[measured] RbMoOPO4Cl (tetragonal, P4/nmm, 18 atoms per cell, 293 K, single crystal XRD): volume of the conventional unit cell = 311.1 Å³
[measured] Dy2O2S (La2O3 type, P-3m1, Z = 1): volume of the conventional unit cell = 82.7 Å³
[measured] UB2Ru3 (P6/mmm, Z = 1, diffraction): volume of the conventional unit cell = 76.87 Å³
[measured] ZnH6C4O6 (P21/c, 34 atoms per cell, 298 K, diffraction): volume of the conventional unit cell = 308 Å³
[measured] Gd7Rh3 (Th7Fe3 type, P63mc, Z = 2): volume of the conventional unit cell = 520.7 Å³
[measured] MnS (γ, wurtzite, P63mc, Z = 2): volume of the conventional unit cell = 88.62 Å³
[measured] TbMn2 (Fd-3m, Z = 8, diffraction): volume of the conventional unit cell = 447.7 Å³
[measured] PrNiO3 (Pnma, Z = 4, diffraction): volume of the conventional unit cell = 222.1 Å³